{"formula": "ordered Hf0.75Ti0.25C", "sg": "Cmmm", "xc": "DFT (PBE)", "lattice parameter along the a axis [Å]": 6.485, "b-axis length [Å]": 9.171, "unit-cell parameter c [Å]": 3.248}
{"formula": "cubic cadmium monosulfide", "sg": "F-43m", "case": "at a pressure of 6 GPa", "expt.": "CdS (hexagonal, P63mc) at ambient pressure: shear modulus 15 GPa (polycrystal, 293 K), Young's modulus 42 GPa (293 K, polycrystal average from single-crystal data); CdS (phase not stated) at ambient pressure: hole mass 0.81 m_e (1.7 K, cyclotron resonance)", "xc": "DFT (PBEsol)", "directionally averaged hole effective mass (harmonic mean) [mₑ]": 0.283, "G_Hill [GPa]": 12.51, "Hill Young's modulus E_H [GPa]": 35.83, "elastic stiffness c11 [GPa]": 96.32, "elastic stiffness c12 [GPa]": 84.13}
{"formula": "Ta2LuYO8", "sg": "C2", "case": "ε_[010] = +1%, uniaxial", "xc": "WC", "calculated energy gap [eV]": 3.97}
{"formula": "c-boron monophosphide", "expt.": "BP (F-43m): smallest direct gap 4.25 eV (film, photo- and electroreflectance)", "xc": "r²SCAN+D4", "calculated smallest valence-to-conduction band gap at the same k-point [eV]": 3.663}